First-principles data

formula, space group, functional, remark, effective isotropic shear modulus μ [GPa], polycrystalline Young's modulus E [GPa], Poisson's ratio (polycrystalline average), elastic stiffness constant C11 [GPa], elastic stiffness constant C12 [GPa], elastic stiffness constant C13 [GPa], lab value
dithallium dicadmium sulfate, P213, r2SCAN+D3, D3 may have made this false, 23.0, 55.4, 0.206, 66.2, 14.0, 14.0, "C11 = 78 GPa (I (cubic), single crystal, Brillouin scattering), C12 = 30.6 GPa (I (cubic), single crystal, Brillouin scattering)"
211 MAX phase chromium aluminium carbide, -, AM05, -, 148, 358, 0.209, 401, 91.4, 118, "shear modulus = 121 GPa (ceramic), Young's modulus = 288 GPa, Poisson's ratio = 0.2"
rock salt baria, -, B3LYP, -, 36.8, 94.0, 0.278, 116, 48.0, 48.0, "shear modulus = 36.7 GPa (rock salt, 280 K, adiabatic, Hill average of single-crystal constants, ultrasonic pulse), Poisson's ratio = 0.287 (rock salt, 296 K, adiabatic, Hill average of single-crystal constants, ultrasonic pulse), C11 = 126 GPa, C12 = 48.1 GPa (single crystal, 293 K, ultrasonic)"
YbP, Fm-3m, OFR2, -, 44.8, 113, 0.263, 192, 23.3, 23.3, "C11 = 270.3 GPa (NaCl structure, single crystal, Brillouin scattering), C12 = 150.4 GPa (NaCl structure, single crystal, Brillouin scattering)"
body-centered cubic elemental sodium, -, revPBE, -, 2.57, 6.88, 0.337, 7.9, 6.6, 6.6, "shear modulus = 2.52 GPa (bcc), Young's modulus = 6.8 GPa (bcc), Poisson's ratio = 0.32 (polycrystal), C11 = 7.3 GPa (300 K), C12 = 6.22 GPa (bcc, single crystal)"
bismuthinite (bismuth sulphide), -, AM05, -, 14.4, 36.7, 0.271, 26.5, 15.8, 12.3, Young's modulus = 41.5 GPa
cadmium(II) telluride, -, DFT-PBEsol, -, 14.1, 38.1, 0.346, 52.7, 35.6, 35.6, "shear modulus = 14 GPa (polycrystal, 298 K), Young's modulus = 38.4 GPa, Poisson's ratio = 0.41 (zincblende), C11 = 53.3 GPa (cubic, single crystal, 300 K, ultrasonic or resonance frequency), C12 = 36.5 GPa (zinc blende)"
zircon-type lutetium(III) phosphate, -, DFT-PBE, -, 67.2, 174, 0.294, 254, 28.3, 97.2, "shear modulus = 73.3 GPa (Hill average of elastic constants measured by Brillouin scattering), Young's modulus = 192.1 GPa (Hill average of elastic constants measured by Brillouin scattering), Poisson's ratio = 0.31 (Hill average of elastic constants measured by Brillouin scattering), C11 = 320 GPa (Brillouin scattering), C12 = 36 GPa (Brillouin scattering), C13 = 115 GPa (Brillouin scattering)"